First-principles data

Task: estimate the r2SCAN+rVV10 with HSE06 band edges result for Te incorporated on the I sublattice in IOTm (P4/nmm, tetragonal).
Answer: emission bandwidth at 300 K for electron capture by a center of charge 0 0.46 eV

Task: estimate the HSE06 result for Ga6O14Sr5 (Cmc21, orthorhombic).
Answer: calculated Eg^dir 4.73 eV, calculated band-gap energy (incl. SOC) 4.73 eV, ρ_calc 4.83 g cm⁻³ and ΔE vs. competing phases 9 meV atom⁻¹

Task: estimate the PBEsol result for Al2GaN3 (I4/mmm, tetragonal) (-0.8% biaxial strain in the (001) plane).
Answer: frequency of the lowest Γ-point optical mode (negative values denote imaginary frequencies) 205.0 1/cm, average lattice thermal conductivity at 300 K 29.01 W/m-K, phonon thermal conductivity perpendicular to the c-axis at 300 K 32.98 W/m-K and lattice thermal conductivity (κxx + κyy + κzz)/3 at 300 K with one isotope per element 29.21 W/m-K

Task: estimate the HSE06 result for CSScY (R3m, rhombohedral).
Answer: frequency of the lowest Γ-point optical mode (negative values denote imaginary frequencies) 167.6 1/cm

Task: estimate the revPBE result for orthoferrite FeO3Yb (Pnma, orthorhombic).
Answer: cell parameter a 5.765 angstrom, b 7.469 angstrom and unit cell dimension c 5.278 angstrom
Measurements on it find a = 5.557, b = 7.57, c = 5.231 Å (powder XRD, on the paper's own axes).

Q: What does PBEsol give for Li2Ag2TiSe4 (C222)?
A: The frequency of the lowest Γ-point optical mode (negative values denote imaginary frequencies) is -146.9 1/cm.

Q: What does r2SCAN + spin-orbit coupling give for InS (Pnnm, orthorhombic)?
A: The Seebeck tensor component Sbb at 900 K without doping is -741 μV K⁻¹ and the undoped c-axis Seebeck coefficient at 900 K is -244 μV K⁻¹.

Q: What does r2SCAN give for Cu2La5Pd5 (C2/m, monoclinic)?
A: The interband ε2 at 3 eV is 13 and the interband ε2 at 5 eV is 7.2.

Q: What does r2SCAN+rVV10 give for Br12Mg5Sn (C2/m, monoclinic)?
A: The Sn 5s electron count per atom (filled states) is 2.0, the barycentre of the filled part of the Sn 5s band referenced to the valence band edge Ev is -4.89 eV, the Sn 5p electron count per atom (filled states) is 1.5, the Br 4p electron count per atom (filled states) is 5.6 and the barycentre of the filled part of the Br 4p band referenced to the valence band edge Ev is -2.72 eV.

Q: What does r2SCAN give for ScAuO2 (R-3m) (+3% biaxial strain in the (0001) plane)?
A: The strain-induced change in total energy is 15.68 meV atom⁻¹ and the mean in-plane stress σ∥ (positive = tensile) is 5.987 GPa.

Task: estimate the r2SCAN result for RaCe2CoS5 (I4/mcm).
Answer: nearest-neighbour Co–S distance 2.27 angstrom, nearest-neighbour Ce–S distance 2.83 angstrom and nearest-neighbour Ra–S distance 3.41 angstrom

Task: estimate the PBEsol + spin-orbit coupling result for Sr2Au3ZnGe4 (P-4m2).
Answer: energy below which phonons contribute half of the electrical resistivity at 77 K 7.1 meV